With PBEsol, we obtain for Na<sub>2</sub>Cu<sub>2</sub>HfTe<sub>4</sub> (C2/m, no. 12) a density of states within about 0.2 eV of the Fermi energy of 0.117 states/eV per atom, a G<sub>VRH</sub> of 13.16 GPa, a VRH-averaged elastic modulus E of 35.21 GPa, a ν (Hill average) of 0.338, a longitudinal sound velocity v<sub>l</sub> (polycrystalline) of 2.893 km/s and a transverse wave speed c<sub>T</sub> in a polycrystalline solid of 1.432 km/s.
With r2SCAN with spin–orbit coupling, we obtain for free carriers (electrons) in C<sub>16</sub>H<sub>20</sub>FeN<sub>14</sub>S<sub>2</sub> (P-1, no. 2) (remark: The electrons are so heavy that they may hop rather than move in bands, which the calculation assumes) a maximum power factor per unit relaxation time (PF/τ) at 300 K of 1.8 ×10¹⁰ W/(m K² s) and a maximum power factor per unit relaxation time (PF/τ) at 600 K of 1.6 ×10¹⁰ W/(m K² s).
Calculations on Mn<sub>2</sub>FeS<sub>3</sub> (P4/nmm, no. 129) (double counting: following, bands: pbesol, kelvin: 600) with PBEsol+DMFT at 600 K yield a percentage of magnetic-ion-derived states at the poorer edge of the DMFT gap E<sub>g</sub>, reported as 0 if E<sub>g</sub> is zero or set by a wide band of 0.00 %.
With r2SCAN+rVV10, we obtain for TiVSe4 (C2/m) a DOS(E<sub>F</sub>) of 0.27 per eV per atom.
Calculations on Mg<sub>3</sub>IrO<sub>6</sub> (R-3, no. 148) with r2SCAN yield a distance to the convex hull of 27 meV per atom, a crystal binding energy relative to isolated atoms of 5.00 eV/atom, a D<sub>calc</sub> of 5.54 g/cm³ and a formation enthalpy with spin-orbit coupling of -2.076 eV/atom.
Calculations on Fe2SiO4 (Pnma) with r2SCAN+U (remark: without LO-TO splitting) yield a top zone-centre optical mode of 947 1/cm. In experiments on it, the highest zone-centre phonon is 947 cm⁻¹ (293 K, polarized Raman spectroscopy).
Calculations on Bi4O7 (P-1) with r2SCAN yield a pressure derivative of the highest mode frequency of 5.9 cm-1/GPa, a mode Grüneisen parameter of the highest-frequency phonon of 0.70, a minimum mode Grüneisen parameter γ<sub>min</sub> (ω ≥ 50 cm-1) of -0.15 and a bulk modulus (K) of 76 GPa. Experiment gives it a bulk modulus of 101 GPa (synchrotron powder XRD in a diamond anvil cell).
With r2SCAN+rVV10, we obtain for the hexagonal Si<sub>3</sub>N<sub>4</sub>(10-10)/Sb<sub>2</sub>Te<sub>3</sub>(0001) interface a work of interfacial separation of 0.758 J/m^2, a minimum interfacial distance of 2.08 Å and an interface dipole potential step ΔV of 1.66 eV.